cubic Be3HgTe4 (P-43m) was studied in DFT-r2SCAN, where its bulk modulus K equals 54 GPa.
Within r²SCAN+U, monoclinic NaSr5Ni5O15 (C2) is found to have a bulk modulus K of 109 GPa.
IrPd2Zn5 (I4/mmm) was studied in PET-OMat-S (machine-learned potential), where its bulk modulus K equals 140 GPa.
tetragonal FeOF (P42/m) was studied in r²SCAN+U, where its bulk modulus K equals 147 GPa.
rhombohedral Y8SiTe4S3 (R-3m) was studied in r²SCAN+rVV10, where its bulk modulus K equals 77 GPa.
orthorhombic V7W2Ge (Cmmm) was studied in DFT-r2SCAN, where its bulk modulus K equals 215 GPa.
Within r²SCAN+U, monoclinic Mn24GeSi7O32F16 (Cm) is found to have a bulk modulus K of 116 GPa.
triclinic C16H10BrNO2 (P-1) was studied in r²SCAN+rVV10, where its bulk modulus K equals 11 GPa.
Measurements on SiC (β, F-43m) find a bulk modulus of 220 GPa. Within DFT-r2SCAN, trigonal SiC (P-3m1) is found to have a bulk modulus K of 221 GPa.
Within DFT-r2SCAN, orthorhombic V5Fe6Zn (Immm) is found to have a bulk modulus K of 127 GPa.
trigonal TiVCAs (P-3m1) was studied in DFT-r2SCAN, where its bulk modulus K equals 199 GPa.
hexagonal PrCd2 (P6/mmm) was studied in DFT-r2SCAN, where its bulk modulus K equals 50 GPa.
triclinic In4Bi2Se9 (P-1) was studied in MACE-MPA-0+D3(BJ) (machine-learned potential), where its bulk modulus K equals 34 GPa.
In the lab, KMgF3 (Pm-3m) shows a bulk modulus of 75.6 GPa (perovskite, single crystal, 298 K, adiabatic, ultrasonic pulse). Within PBEsol, Reuss's bound at 300 K, on the crystal relaxed again in that, perovskite KMgF3 (Pm-3m) is found to have a bulk modulus K of 66 GPa.
Within DFT-r2SCAN, orthorhombic MgSeO3 (Pnma) is found to have a bulk modulus K of 94 GPa.
Within DFT-r2SCAN, monoclinic InPaO4 (C2/c) is found to have a bulk modulus K of 178 GPa.
Within r²SCAN+rVV10, triclinic Cu2ZnSiTeSe3 (P1) is found to have a bulk modulus K of 70 GPa.
Nb2MnCo2NiSb3 (Imm2) was studied in DFT-r2SCAN, where its bulk modulus K equals 147 GPa.
In the lab, Gd2O3 (Ia-3) shows a bulk modulus of 125 GPa (powder, equation of state). Within DFT-r2SCAN, hexagonal Gd2O3 (P-3m1) is found to have a bulk modulus K of 145 GPa.
Within PET-OMAD-S (machine-learned potential), tetragonal BiAsO4 (I41/a) is found to have a bulk modulus K of 132 GPa.
Within DFT-r2SCAN, rhombohedral Ca3AgRuO6 (R-3c) is found to have a bulk modulus K of 116 GPa.
monoclinic ScSe2 (C2/m) was studied in DFT-r2SCAN, where its bulk modulus K equals 44 GPa.
cubic Ta3Al2C (P4132) was studied in DFT-r2SCAN, where its bulk modulus K equals 219 GPa.
cubic SrAl2O4 (Fd-3m) was studied in rigid-ion Morse (force field), where its bulk modulus K equals 162 GPa.